compound & space group & system & method & bulk modulus B [GPa] & experimental value \\
\hline
CaPd4Sb2 & P42/mnm & - & r²SCAN & 111 & - \\
C$_{12}$H$_{15}$ClN$_{2}$OS & #2 & - & r2SCAN+rVV10 & 12 & - \\
Al$_{9}$Ni$_{3}$Er & #155 & - & r²SCAN & 115 & - \\
NpI$_{3}$ & #63 & - & r2SCAN+rVV10 & 21 & - \\
InMnSc$_{2}$C & #123 & - & r²SCAN & 104 & - \\
Au$_{2}$Pt$_{3}$Ba & #191 & - & r²SCAN & 138 & - \\
Ni$_{4}$KP$_{3}$ & #123 & - & GGA-PBEsol & 71 & - \\
In$_{5}$Ni$_{2}$Ti$_{4}$ & #10 & - & r²SCAN & 103 & - \\
HfCaSb & #129 & - & r2SCAN+rVV10 & 69 & - \\
TaCd$_{8}$Hg$_{7}$Se$_{8}$S$_{8}$ & #1 & - & r2SCAN+rVV10 & 56 & - \\
Pd$_{3}$RhBa$_{8}$ & #21 & - & r²SCAN & 15 & - \\
Sr$_{6}$TeSe$_{5}$ & #12 & - & r2SCAN+rVV10 & 45 & - \\
ZrSrN$_{2}$ & #194 & - & r²SCAN & 160 & - \\
Eu3Ga5 & Cmcm & - & r²SCAN & 51 & - \\
Ca3MoO6 & C2/m & - & r²SCAN & 128 & - \\
Sc$_{4}$SrBaO$_{8}$ & #162 & - & GGA-PBEsol & 86 & - \\
RhCo$_{2}$ & #12 & - & r²SCAN & 211 & - \\
stetindite (CeSiO$_{4}$) & - & - & r²SCAN & 168 & bulk modulus 171 GPa (zircon, powder, 300 K, high-pressure synchrotron XRD) \\
Zn$_{2}$Ba$_{2}$As$_{2}$O & #139 & - & r²SCAN & 41 & - \\
ZrMgLu$_{2}$S$_{6}$ & #12 & - & r²SCAN & 52 & - \\
La5RuSe4 & I4/m & - & r2SCAN+rVV10 & 63 & - \\
Be$_{4}$CuO$_{5}$ & #40 & - & r2SCAN+U & 216 & - \\
LaRbCs$_{2}$F$_{6}$ & #14 & - & r²SCAN & 28 & - \\
NH4Zn(NH3)PO4 & P21/c & - & r2SCAN+rVV10 & 36 & - \\
Al$_{2}$ZnAu$_{4}$Ag & #166 & - & r²SCAN & 135 & - \\
MnZn$_{3}$O$_{4}$ & #156 & - & r2SCAN+U & 140 & - \\
Al$_{2}$La$_{2}$Ge$_{3}$ & #12 & - & r²SCAN & 71 & - \\
In$_{5}$As$_{3}$Sb$_{2}$ & #44 & - & GGA-PBEsol & 50 & - \\
InLiGe & #216 & on the lattice of LiInSn & GGA-PBEsol & 19 & - \\
YPt4Ag & F-43m & - & PET-MAD-S 1.6 (machine-learned potential) & 162 & - \\
AlFe$_{4}$Ge & #26 & - & r²SCAN & 150 & - \\
Rh$_{2}$Nb$_{5}$Ta$_{4}$ & #12 & - & r²SCAN & 208 & - \\